{"formula": "Cs2GeF6 (Fm-3m, Z = 4, 299 K, powder X-ray diffractometer)", "source": "experimental", "unit cell volume": "734.1 Å³, or 20.39 Å³ per atom"}
{"formula": "GdCo3B2 (P6/mmm, Z = 1, diffraction)", "source": "experimental", "unit cell volume": "67.76 Å³, or 11.29 Å³ per atom"}
{"formula": "Ba3BiRu2O9 (C2/c, Z = 4, 293 K, diffraction)", "source": "experimental", "unit cell volume": "900.9 Å³, or 15.02 Å³ per atom"}
{"formula": "C3H8PO5N (P21/c, Z = 4, 293 K, diffraction)", "source": "experimental", "unit cell volume": "657.9 Å³, or 9.14 Å³ per atom"}
{"formula": "InAu3 (Pmmn, Z = 2, X-ray diffraction)", "source": "experimental", "unit cell volume": "143.8 Å³, or 17.98 Å³ per atom"}
{"formula": "Ba7Fe6CuF34 (C2/m, Z = 2, diffraction)", "source": "experimental", "unit cell volume": "1433 Å³, or 14.93 Å³ per atom"}
{"formula": "Si3N4 (β, hexagonal, P63/m, Z = 2)", "source": "experimental", "unit cell volume": "145.6 Å³, or 10.40 Å³ per atom"}
{"formula": "YMnO3 (hexagonal, P63cm, Z = 6, 300 K, powder X-ray diffraction)", "source": "experimental", "unit cell volume": "372.1 Å³, or 12.40 Å³ per atom"}
{"formula": "Ce2PdIn8 (P4/mmm, 11 atoms per cell, powder X-ray diffraction)", "source": "experimental", "unit cell volume": "269.1 Å³, or 24.47 Å³ per atom"}
{"formula": "SnTe3O8 (Ia-3, 96 atoms per cell, diffraction)", "source": "experimental", "unit cell volume": "1384 Å³, or 14.42 Å³ per atom"}
{"formula": "InAu3 (Pmmn, 8 atoms per cell, diffraction)", "source": "experimental", "unit cell volume": "143.8 Å³, or 17.98 Å³ per atom"}
{"formula": "GdRh5 (P6/mmm, Z = 1, diffraction)", "source": "experimental", "unit cell volume": "99.6 Å³, or 16.60 Å³ per atom"}
{"formula": "AgCrO2 (delafossite type, R-3m, hexagonal axes, Z = 3, X-ray diffraction)", "source": "experimental", "unit cell volume": "142.8 Å³, or 11.90 Å³ per atom"}
{"formula": "Gd2Te4SO14 (P-1, 42 atoms per cell, 100 K, diffraction)", "source": "experimental", "unit cell volume": "605.5 Å³, or 14.42 Å³ per atom"}
{"formula": "YAl (Cmcm, 8 atoms per cell)", "source": "experimental", "unit cell volume": "196.2 Å³, or 24.53 Å³ per atom"}
{"formula": "CrSi2 (P6222, 9 atoms per cell, polycrystal, 94% dense, powder XRD)", "source": "experimental", "unit cell volume": "108.1 Å³, or 12.01 Å³ per atom"}
{"formula": "LaFeO3 (Pnma, Z = 4, diffraction)", "source": "experimental", "unit cell volume": "242.2 Å³, or 12.11 Å³ per atom"}
{"formula": "SiO2 (Pnnm, Z = 36, 293 K, diffraction)", "source": "experimental", "unit cell volume": "1949 Å³, or 18.04 Å³ per atom"}
{"formula": "La7P12Pd17 (C2/m, 72 atoms per cell, diffraction)", "source": "experimental", "unit cell volume": "1263 Å³, or 17.54 Å³ per atom"}
{"formula": "SiC (R3m, hexagonal axes, 192 atoms per cell, diffraction)", "source": "experimental", "unit cell volume": "1987 Å³, or 10.35 Å³ per atom"}
{"formula": "NiBi (NiAs type, P63/mmc, 4 atoms per cell)", "source": "experimental", "unit cell volume": "76.75 Å³, or 19.19 Å³ per atom"}
{"formula": "CePdP (Ni2In type, P63/mmc, Z = 2)", "source": "experimental", "unit cell volume": "121.9 Å³, or 20.31 Å³ per atom"}
{"formula": "KBiS2 (R-3m, hexagonal axes, Z = 3, single crystal, single-crystal X-ray diffraction)", "source": "experimental", "unit cell volume": "324.7 Å³, or 27.06 Å³ per atom"}
{"formula": "C8H8CdN4S2 (C2/c, 92 atoms per cell, 150 K, diffraction)", "source": "experimental", "unit cell volume": "1121 Å³, or 12.18 Å³ per atom"}
{"formula": "C8HCsN4O2 (P-1, 32 atoms per cell, 295 K, diffraction)", "source": "experimental", "unit cell volume": "475.9 Å³, or 14.87 Å³ per atom"}
{"formula": "TiS2 (P-3m1, 3 atoms per cell, X-ray powder diffraction)", "source": "experimental", "unit cell volume": "57.26 Å³, or 19.09 Å³ per atom"}
{"formula": "CaMoO4 (tetragonal scheelite, I41/a, Z = 4, powder XRD)", "source": "experimental", "unit cell volume": "312.7 Å³, or 13.03 Å³ per atom"}
{"formula": "MgSiO3 (ilmenite, R-3, hexagonal axes, 30 atoms per cell, hexagonal setting, powder X-ray diffraction)", "source": "experimental", "unit cell volume": "261.8 Å³, or 8.73 Å³ per atom"}
{"formula": "H4C5NClO2 (P21/c, Z = 4, 293 K, diffraction)", "source": "experimental", "unit cell volume": "592.8 Å³, or 11.40 Å³ per atom"}
{"formula": "Ba2BiSbO6 (R-3, hexagonal axes, 30 atoms per cell, diffraction)", "source": "experimental", "unit cell volume": "469.9 Å³, or 15.66 Å³ per atom"}
{"formula": "CsH5C6O6Cl2 (P21/c, 80 atoms per cell, 293 K, diffraction)", "source": "experimental", "unit cell volume": "1049 Å³, or 13.11 Å³ per atom"}
{"formula": "C7H6NO4 (P-1, Z = 2, 150 K, diffraction)", "source": "experimental", "unit cell volume": "331 Å³, or 9.19 Å³ per atom"}